## C28H30O2S2 in P-1, at 2 GPa
r2SCAN+D3(BJ) results
V/N: 8 Å3/atom
experimental value: C28H30O2S2 (P-1) at ambient pressure: volume = 9.95 Å³/atom (293 K, diffraction)